{"compound": "AgSn₅Te₆", "space_group": "C2/m", "method": "r2SCAN+rVV10", "energy above hull [meV/atom]": 13, "cohesive energy [eV/atom]": 3.21, "states at Fermi level [per eV per atom]": 0.42, "unenhanced Sommerfeld coefficient [mJ/(mol K²)]": 11.8, "density [g/cm³]": 6.74, "formation energy with spin-orbit coupling [eV/atom]": -0.235}
{"compound": "MnIrCuGa", "space_group": "F-43m", "method": "r²SCAN", "energy above hull [meV/atom]": 17, "cohesive energy [eV/atom]": 4.61, "states at Fermi level [per eV per atom]": 0.31, "unenhanced Sommerfeld coefficient [mJ/(mol K²)]": 2.92, "density [g/cm³]": 11.67, "formation energy with spin-orbit coupling [eV/atom]": -0.326}
{"compound": "CuAl₂Ru₂", "space_group": "P2/c", "system": "(2+2) SL", "method": "PBEsol+DMFT", "electronic heat capacity coefficient γ [mJ/(mol K²)]": 9.270}
{"compound": "La₅Pt₂Si₂", "space_group": "Cmce", "method": "r²SCAN", "energy above hull [meV/atom]": 48, "cohesive energy [eV/atom]": 5.41, "states at Fermi level [per eV per atom]": 0.90, "unenhanced Sommerfeld coefficient [mJ/(mol K²)]": 19.08, "density [g/cm³]": 7.72, "formation energy with spin-orbit coupling [eV/atom]": -0.909}
{"compound": "MnMo", "space_group": "P4/nmm", "system": "fixed MnCr cell", "method": "PBEsol+DMFT", "electronic heat capacity coefficient γ [mJ/(mol K²)]": 9.780}
{"compound": "ScRu2GeP", "space_group": "I4mm", "method": "PBEsol+DMFT", "electronic heat capacity coefficient γ [mJ/(mol K²)]": 4.305}
{"compound": "Sc₈As₄Se₃", "space_group": "C2/m", "method": "r²SCAN", "energy above hull [meV/atom]": 52, "cohesive energy [eV/atom]": 5.00, "states at Fermi level [per eV per atom]": 0.48, "unenhanced Sommerfeld coefficient [mJ/(mol K²)]": 16.9, "density [g/cm³]": 4.65}
{"compound": "Ca6Au5Bi", "space_group": "Cmmm", "method": "r²SCAN", "energy above hull [meV/atom]": 52, "cohesive energy [eV/atom]": 3.50, "states at Fermi level [per eV per atom]": 0.48, "unenhanced Sommerfeld coefficient [mJ/(mol K²)]": 13.4, "density [g/cm³]": 8.04, "formation energy with spin-orbit coupling [eV/atom]": -0.840}
{"compound": "Be2TeSe", "space_group": "I-42d", "method": "r²SCAN", "volume at 300 K [Å³/atom]": 20.04, "density at 300 K [g/cm³]": 4.65, "static bulk modulus [GPa]": 68, "bulk modulus at 0 K [GPa]": 66, "bulk modulus at 300 K [GPa]": 66, "heat capacity at constant pressure at 300 K [J/(mol K)]": 82.4}
{"compound": "B2 TiCo", "method": "r²SCAN", "energy above hull [meV/atom]": 0.0, "cohesive energy [eV/atom]": 5.11, "states at Fermi level [per eV per atom]": 0.58, "unenhanced Sommerfeld coefficient [mJ/(mol K²)]": 2.74, "density [g/cm³]": 6.65}
{"compound": "Sc2Co", "space_group": "C2/m", "method": "r²SCAN", "energy above hull [meV/atom]": 46, "cohesive energy [eV/atom]": 4.41, "states at Fermi level [per eV per atom]": 0.60, "unenhanced Sommerfeld coefficient [mJ/(mol K²)]": 4.20, "density [g/cm³]": 4.28}
{"compound": "La₂ThS₅", "space_group": "Pnma", "method": "r²SCAN", "vibrational entropy (50 K) [J/(mol K)]": 28.0, "vibrational entropy (100 K) [J/(mol K)]": 88.8, "vibrational entropy (200 K) [J/(mol K)]": 192.0, "vibrational entropy (298 K) [J/(mol K)]": 264.0, "vibrational entropy (600 K) [J/(mol K)]": 398.4, "vibrational entropy (1000 K) [J/(mol K)]": 499.2}
{"compound": "CuGaTeSe", "space_group": "Cc", "method": "r2SCAN+rVV10", "vibrational entropy (50 K) [J/(mol K)]": 21.6, "vibrational entropy (100 K) [J/(mol K)]": 58.0, "vibrational entropy (200 K) [J/(mol K)]": 114.4, "vibrational entropy (298 K) [J/(mol K)]": 151.2, "vibrational entropy (600 K) [J/(mol K)]": 219.2, "vibrational entropy (1000 K) [J/(mol K)]": 270.0}
{"compound": "Ca2FeIr4Si3", "space_group": "P-4m2", "method": "r²SCAN", "energy above hull [meV/atom]": 0.0, "cohesive energy [eV/atom]": 5.99, "states at Fermi level [per eV per atom]": 0.32, "unenhanced Sommerfeld coefficient [mJ/(mol K²)]": 7.5, "density [g/cm³]": 9.79, "formation energy with spin-orbit coupling [eV/atom]": -0.836}
{"compound": "YNiRh₂Si₂", "space_group": "Imma", "method": "r²SCAN", "energy above hull [meV/atom]": 11, "cohesive energy [eV/atom]": 5.84, "states at Fermi level [per eV per atom]": 0.33, "unenhanced Sommerfeld coefficient [mJ/(mol K²)]": 4.62, "density [g/cm³]": 7.57}
{"compound": "Y₂Fe₂CSi₂", "space_group": "C2/m", "system": "under 1.5 GPa", "method": "PBEsol+DMFT", "electronic heat capacity coefficient γ [mJ/(mol K²)]": 8.820, "expt.": "Y2Fe2CSi2 (C2/m) at ambient pressure: Sommerfeld coefficient 16.31 mJ/(mol K²) (from 2 to 17 K, from the heat capacity)"}
{"compound": "Ba₆RhPdAu₂", "space_group": "R3", "method": "r²SCAN", "energy above hull [meV/atom]": 45, "cohesive energy [eV/atom]": 3.34, "states at Fermi level [per eV per atom]": 0.70, "unenhanced Sommerfeld coefficient [mJ/(mol K²)]": 16.4, "density [g/cm³]": 5.78, "formation energy with spin-orbit coupling [eV/atom]": -0.474}
{"compound": "Rb₂Cu₃HgF₁₂", "space_group": "C2/m", "method": "r²SCAN", "energy above hull [meV/atom]": 0.0, "cohesive energy [eV/atom]": 3.41, "states at Fermi level [per eV per atom]": 0.22, "unenhanced Sommerfeld coefficient [mJ/(mol K²)]": 9.4, "density [g/cm³]": 4.92, "formation energy with spin-orbit coupling [eV/atom]": -2.061}
{"compound": "La₂RhPt₃Zn₄", "space_group": "P-4m2", "method": "r²SCAN", "energy above hull [meV/atom]": 20, "cohesive energy [eV/atom]": 4.45, "states at Fermi level [per eV per atom]": 0.48, "unenhanced Sommerfeld coefficient [mJ/(mol K²)]": 11.4, "density [g/cm³]": 10.67, "formation energy with spin-orbit coupling [eV/atom]": -0.812}
{"compound": "NbPt₂", "space_group": "I4/mmm", "system": "(110) facet, slab thickness = 4.8 Å", "method": "PBEsol+DMFT", "electronic heat capacity coefficient γ [mJ/(mol K²)]": 5.745}
{"compound": "amorphous Ge17Se50Te33", "method": "r2SCAN+rVV10", "remark": "a learned potential made the glass", "vibrational entropy at 300 K [k_B per atom]": 5.34, "zero-point energy [meV/atom]": 23.8}
{"compound": "La₂Cu₃ZnAl₄", "space_group": "P-4m2", "method": "r²SCAN", "energy above hull [meV/atom]": 31, "cohesive energy [eV/atom]": 3.97, "states at Fermi level [per eV per atom]": 0.52, "unenhanced Sommerfeld coefficient [mJ/(mol K²)]": 12.4, "density [g/cm³]": 5.61}
{"compound": "Li₈Pb₃", "space_group": "R-3m", "method": "r²SCAN", "energy above hull [meV/atom]": 0.0, "cohesive energy [eV/atom]": 2.31, "states at Fermi level [per eV per atom]": 0.19, "unenhanced Sommerfeld coefficient [mJ/(mol K²)]": 5.0, "density [g/cm³]": 5.41, "formation energy with spin-orbit coupling [eV/atom]": -0.415}
{"compound": "Sr3B2S6", "space_group": "C2/c", "method": "r²SCAN", "vibrational entropy (50 K) [J/(mol K)]": 34, "vibrational entropy (100 K) [J/(mol K)]": 108, "vibrational entropy (200 K) [J/(mol K)]": 229, "vibrational entropy (298 K) [J/(mol K)]": 315, "vibrational entropy (600 K) [J/(mol K)]": 487, "vibrational entropy (1000 K) [J/(mol K)]": 623}